Calculated properties

Calculations on a neutral native Ge interstitial in MgAl2GeN4 (Pm, no. 6) (supercell of 32 atoms) with HLE17 yield a theoretical largest energy gap near the Fermi level of 1.763 eV and a theoretical E_gap (HOMO-LUMO) of 1.763 eV.
Calculations on a neutral Al-on-Sc antisite (site 1 of 3) in ScAlN2 (P4mm) (48-atom cell) with HSE06 yield a theoretical largest energy gap near the Fermi level of 1.380 eV and a theoretical E_gap (HOMO-LUMO) of 1.380 eV.
With HSE06+D3(BJ), we obtain for Hf5S6Se4 (C2/m, no. 12) a theoretical largest energy gap near the Fermi level of 1.524 eV and a theoretical E_gap (HOMO-LUMO) of 1.524 eV. Experimentally, HfS1.2Se0.8 (alloy, CdI2-type layered hexagonal, P-3m1) has a band gap of 1.66 eV (300 K, optical absorption).
With r2SCAN, we obtain for an I atom occupying a Te lattice site (next to 2 Pb and 4 Sn) in PbSnSTe (P1, no. 1) (on 1 of 8 sublattice sites) a theoretical largest energy gap near the Fermi level of 0.211 eV and a theoretical E_gap (HOMO-LUMO) of 0.000 eV.
Calculations on a Sc atom occupying a Sr lattice site (5-fold site) in Sr3Sn2O7 (Cmcm, no. 63) (on 1 of 6 sublattice sites) with HSE06 yield a theoretical largest energy gap near the Fermi level of 3.575 eV and a theoretical E_gap (HOMO-LUMO) of 0.000 eV.
Calculations on Mg3Cd2HgTe6 (P3m1, no. 156) with AM05 yield a theoretical largest energy gap near the Fermi level of 0.583 eV and a theoretical E_gap (HOMO-LUMO) of 0.583 eV.
Calculations on Te substituting for P in HfP2S6 (Fdd2) (1 in 8) with r2SCAN yield a theoretical largest energy gap near the Fermi level of 1.193 eV and a theoretical E_gap (HOMO-LUMO) of 0.714 eV.
With DD-RSH-CAM, we obtain for a neutral Ca vacancy in Ca2CrTaO6 (C2/m, no. 12) (supercell of 40 atoms) (remark: not the ground state; doubtful: the result may owe much to the strain of another method's geometry) a theoretical largest energy gap near the Fermi level of 2.374 eV and a theoretical E_gap (HOMO-LUMO) of 2.374 eV.
Calculations on a H atom occupying an O lattice site (next to 1 Te) in gamma-TeO2 (P212121, no. 19) (on 1 of 16 sublattice sites) with HSE06 yield a theoretical largest energy gap near the Fermi level of 1.841 eV, a theoretical E_gap (HOMO-LUMO) of 1.150 eV, a total magnetic moment per cell of 1 μB and a maximum atom-resolved spin moment of 0.390 μB. When undoped TeO2 (amorphous) is measured, the optical gap is 3.37 eV.
With DD-RSH-CAM, we obtain for a Ta atom occupying a Ga lattice site in wurtzite GaP (on 1 of 18 sublattice sites) a theoretical largest energy gap near the Fermi level of 1.128 eV, a theoretical E_gap (HOMO-LUMO) of 1.128 eV, a total magnetic moment per cell of 2 μB and a maximum atom-resolved spin moment of 1.111 μB. In experiments on GaP (P63mc), the band gap is 2.19 eV (nanostructure, film, 10 K, photoluminescence excitation).
With HSE06+D3(BJ), we obtain for a neutral In-on-Te antisite defect in InTeI (C2/m, no. 12) (supercell of 36 atoms) a theoretical largest energy gap near the Fermi level of 0.677 eV and a theoretical E_gap (HOMO-LUMO) of 0.000 eV.
With HSE06, we obtain for Al substituting for Zn (next to 3 S and 1 Se) in Zn4S2SeTe (Pm) (under -2.4% of biaxial strain in the (001) plane ({10-10} on the underlying hexagonal axes), 6.25% Al) a theoretical largest energy gap near the Fermi level of 1.313 eV and a theoretical E_gap (HOMO-LUMO) of 0.000 eV.
With HSE06, we obtain for a neutral Ga vacancy (site 2 of 3) in Ga3Al3N5P (Pm, no. 6) (supercell of 24 atoms) (remark: doubtful) a theoretical largest energy gap near the Fermi level of 0.368 eV.
With HSE06+D3(BJ), we obtain for In substituting for Ag in AgC4N3 (Ima2) (1 in 4) a theoretical largest energy gap near the Fermi level of 3.803 eV and a theoretical E_gap (HOMO-LUMO) of 3.803 eV.
Calculations on a Be atom occupying an Al lattice site in Ga3AlAs2Sb2 (Cmm2, no. 35) (on 1 of 4 sublattice sites) with r2SCAN yield a theoretical largest energy gap near the Fermi level of 0.437 eV and a theoretical E_gap (HOMO-LUMO) of 0.000 eV.
With GW (G0W0 from r2SCAN), we obtain for In2Ga2SeTe3 (P3m1, no. 156) (remark: doubtful) a theoretical largest energy gap near the Fermi level of 0.228 eV and a theoretical E_gap (HOMO-LUMO) of 0.228 eV.
Calculations on a neutral Ga vacancy (site 3 of 4) in Ga4Al2N5P (Cm) (36-atom cell) with HSE06 (remark: doubtful) yield a theoretical largest energy gap near the Fermi level of 0.553 eV and a total magnetic moment per cell of 1 μB.
Calculations on a neutral Mn vacancy in a sheet of Ca2MnI6 (supercell of 36 atoms) with HISS yield a theoretical largest energy gap near the Fermi level of 4.772 eV, a theoretical E_gap (HOMO-LUMO) of 0.114 eV, a total magnetic moment per cell of 13 μB and a maximum atom-resolved spin moment of 4.719 μB.
With HSE06, we obtain for Cs2HfF4Cl2 (C2/m, no. 12) a theoretical largest energy gap near the Fermi level of 7.290 eV and a theoretical E_gap (HOMO-LUMO) of 7.290 eV.
Calculations on V substituting for Si in orthorhombic SiS2 (Ibam) (1 in 12) with LDA (remark: doubtful) yield a theoretical largest energy gap near the Fermi level of 0.698 eV.
With PBE0, we obtain for a neutral P-on-In antisite defect (site 2 of 6) in In6N4PAs (P3m1, no. 156) (supercell of 36 atoms) (remark: doubtful) a theoretical largest energy gap near the Fermi level of 0.651 eV, a theoretical E_gap (HOMO-LUMO) of 0.651 eV and a total magnetic moment per cell of 0.000 μB.
Calculations on a Fe atom occupying a Mn lattice site (9-fold site) in Ca2Mn2O2SSe (P1, no. 1) (on 1 of 8 sublattice sites) with HSE06 yield a theoretical largest energy gap near the Fermi level of 2.891 eV, a theoretical E_gap (HOMO-LUMO) of 2.891 eV, a total magnetic moment per cell of 1 μB and a maximum atom-resolved spin moment of 4.113 μB.
Calculations on a neutral Se vacancy (next to 1 Ag) in CaLaAgSe3 (P21/m, no. 11) (supercell of 24 atoms) with HSE06 yield a theoretical largest energy gap near the Fermi level of 1.208 eV and a theoretical E_gap (HOMO-LUMO) of 1.208 eV.
With GW (G0W0 from r2SCAN), we obtain for BaBF5 (Pmn21, no. 31) a theoretical largest energy gap near the Fermi level of 11.29 eV and a theoretical E_gap (HOMO-LUMO) of 11.29 eV.